Simulation summary

formula  symmetry  case  measured  method  remark  computed band gap [eV]
Bi5SbSeTe8  -  sheet  -  PBE0@PBE  -  1.76
ErBi2O4I  P4/mmm  -  -  hybrid DFT (HSE06)  4f levels left out  2.29
Cs2ZnSiO4  Cm  -  -  DD-r²SCANH with spin-orbit coupling  -  7.58
CdZnSe2 (cadmium zinc selenide)  P-4m2  -  CdZnSe2 (alloy, F-43m): band gap = 2.1 eV (experimental value quoted from Adachi's 2009 compilation)  GW (G0W0 from PBE)  -  1.57
GeSiC2  P-4m2  -  -  HSE06@PBE  -  2.37
RbKCrBr4 (rubidium potassium chromium bromide)  P2_1  -  -  r²SCAN+rVV10  -  1.55
zinc-blende AlSb  -  -  band gap = 1.63 eV (zincblende)  hybrid DFT (HSE06)  -  1.74
Ga3AlP4 (gallium aluminum phosphide)  Cm  (010) biaxial strain, ε = +2%  -  HSE06@PBE  -  2.13
CuInTe2 (copper indium telluride)  P3m1  (11-20) slab, d_slab = 6.6 Å  bulk CuInTe2 (I-42d): band gap = 0.95 eV  hybrid DFT (HSE06)  -  1.12
PtZrSe2S2  R-3m  -  -  r²SCAN+D4  -  0.64
Cs3H(SH)2  P4/mmm  -  -  hybrid DFT (HSE06)  -  3.91
MoTe4Br  P-1  -  -  hybrid DFT (HSE06)  -  1.32
AsSb3STe5  R3m  -  -  LAK  -  0.25
ZnO (zinc oxide)  F-43m  pressure: 12 GPa  ZnO (zinc blende, F-43m) at ambient pressure: band gap = 3.27 eV  HSE06@PBE  -  2.63
Rb2PtI4 (rubidium platinum iodide)  P4/mmm  -  -  hybrid DFT (HSE06)  -  2.30
CsAg2PS4  C2/c  -  -  r²SCAN+rVV10  -  1.98
alpha-B  R-3m  -2.4% biaxial strain in the (10-10) plane, other dimensions held  unstrained B (β-B, R-3m): band gap = 1.5 eV  DFT (r2SCAN)  -  1.36
quartz-type GeO2  -  -  band gap = 6.6 eV (hexagonal, quartz type)  hybrid DFT (HSE06)  -  5.47
La2Ta2N5F  Cm  -  -  r²SCANh  -  1.61
BaSm2PtO5  P4/mbm  -  -  DFT (r2SCAN)  4f levels left out  2.94
TlCuHfS3 (thallium copper hafnium sulfide)  Cmcm  -  -  DD-r²SCANH with spin-orbit coupling  -  1.75
Pb2SeS  -  sheet  -  revTPSS  -  1.50
Tl4BSe3Cl  R3m  -  -  DD-r²SCANH with spin-orbit coupling  -  1.98
Tm2MgO4 (thulium magnesium oxide)  Fd-3m  -  -  hybrid DFT (HSE06)  4f levels left out  5.77